Calculated properties

When InN (F-43m) is measured, the highest zone-centre phonon is 457 cm⁻¹ (film, Raman scattering). According to DFT (PBEsol), zinc-blende InN (biaxial ε$_∥$ = +1.6%, (001) plane) (remark: without LO-TO splitting) has a top zone-centre optical mode of 450 cm-1.